1. Nb2C (01−11)–Ir (001) interface: r2SCAN+rVV10 interlayer distance at the interface 2.04 Å
2. AgAlO2 (10-10) (P6_3/mmc)/AgCoO2 (10-10) (P6_3/mmc): r2SCAN+rVV10 with HSE06 band edges valence band discontinuity ΔEv (positive if higher in the film) 0.01 eV, conduction band discontinuity ΔEc (positive if higher in the film) 0.09 eV
3. AgMgGaSe3 (#8): r2SCAN+rVV10 rms atomic displacement of silver per Cartesian direction at 298 K 0.189 Å, rms atomic displacement of magnesium per Cartesian direction at 298 K 0.137 Å, rms atomic displacement of gallium per Cartesian direction at 298 K 0.120 Å, rms atomic displacement of selenium per Cartesian direction at 298 K 0.129 Å
4. alpha-CaCr2O4: r2SCAN+U pressure coefficient dω/dp of the highest optical phonon 4.9 cm-1/GPa, mode Grüneisen parameter γ of the highest optical phonon 1.02, minimum mode Grüneisen parameter γ_min (ω ≥ 50 cm-1) -0.02, B 142 GPa [measured: CaCr2O4 (Pnma): bulk modulus = 183 GPa (295 K, synchrotron X-ray diffraction to 16.2 GPa)]